Simulation summary

At the r2SCAN level, Zr9Ni2P4 (space group P4/mbm) shows a Drude plasma energy ħΩ_p of 2.15 eV, an rms band velocity at the Fermi level of 1.82 ×10⁵ m/s, a λ × ρ0 of 21.1 ×10⁻¹⁶ Ω m², a minimum plasma frequency of 1.80 eV, a largest principal plasma frequency of 2.73 eV and a best-axis ρλ of 13.6 ×10⁻¹⁶ Ω m². According to r2SCAN+U, rhombohedral CrNi5O24P6 (space group R3) has a net spin moment of 0.00 Bohr magnetons per atom. At the r2SCAN+D3(BJ) level, trigonal Nb4S3Se5 (space group P3m1) (-2.4% [1-100] uniaxial strain) (remark: without LO-TO splitting) shows a top zone-centre optical mode of 377 cm^-1. According to HSE06, monoclinic GaO3Sc (space group C2/m) has a static k value of 11.8. At the r2SCAN+rVV10 level, C20H12AgN3O3 (space group P-1) shows an average electron effective mass of 2.60 m_e. At the r2SCAN level, L21 Cu2GaSc shows an occupation n_3d per Sc atom of 2.1, a Sc 3d-band center vs. EF (occupied states) of -2.29 eV, an occupation n_3d per Cu atom of 9.7, a Cu 3d-band center vs. EF (occupied states) of -3.41 eV, an occupation n_4s per Ga atom of 1.3 and a Ga 4s-band center vs. EF (occupied states) of -7.03 eV. At the r2SCAN level, TiSnO4 (space group Cmmm) (remark: without LO-TO splitting) shows a top zone-centre optical mode of 783 cm^-1. At the r2SCAN+rVV10 level, a neutral Hf vacancy in Mg3Hf2TaN6 (space group C2/m) (36-atom cell, from the pure elements) (remark: doubtful: it includes the strain energy of another functional's geometry) shows a defect formation energy of 5.70 eV. According to r2SCAN+SOC, negative charge carriers (e⁻) in hexagonal InMo3Se3 (space group P63/m) (remark: The undoped crystal's own electrons and holes change the coefficient by 10 μV/K or more up to 10²⁰ per cm³ at 300 K, up to 10²⁰ at 600 K and up to 10²¹ at 900 K, and the second set's often at heavier doping and lower temperature too. Those values, of which some even have their sign reversed, hang on the overlap, and on giving electrons and holes the same relaxation time. r2SCAN can close a real gap. HSE06 gives these bands no gap) has a S at carrier concentration 1e+19 cm⁻³ and T = 300 K of 7 uV/K and a S at carrier concentration 1e+21 cm⁻³ and T = 300 K of -20 uV/K. According to r2SCAN, orthorhombic Cu2Mg2Sc3 (space group Cmmm) has a Sc 3d partial density of states at the Fermi level per eV per Sc atom of 1.38 and a Cu 3d partial density of states at the Fermi level per eV per Cu atom of 0.081. At the PET-OMat-S (machine-learned potential) level, tetragonal MoRu4Ti3 (space group P4/mmm) shows a VRH shear modulus G of 104.7 GPa, a Young's modulus (Voigt–Reuss–Hill average) of 271.2 GPa, an elastic modulus C11 of 384.1 GPa, an elastic modulus C12 of 123.3 GPa, an elastic modulus C13 of 156.2 GPa and an elastic modulus C33 of 346.5 GPa. At the LDA level, orthorhombic MoPSb (space group Cmc21) shows a calculated energy band gap of 0.00 eV. At the r2SCAN level, Pd6PtBi2 (space group C2/m) shows a DOS(EF) (with SOC) of 0.60 per eV per atom. Measurements on C20H28Br2O4 (P21/c) at ambient pressure find a volume of 9.72 Å³/atom (100 K, diffraction). According to rVV10, C20H28Br2O4 (space group P21/c) (at 4 GPa) has an atomic volume of 7.9 Å3/atom. At the r2SCAN+U level, monoclinic As2Ba2MnO8 (space group P21/c) shows a Pugh's ductility index (B/G) of 2.50, a longitudinal speed of sound of 4.42 km/s, a shear wave velocity of 2.26 km/s, a vm of 2.53 km/s, a Debye temperature (ΘD) of 298 K and a κL,min of 0.78 W/m-K. At the r2SCAN+rVV10+SOC level, hexagonal C4SiTaTi6 (space group P-6m2) shows an atomic volume of 12.4 Å3/atom.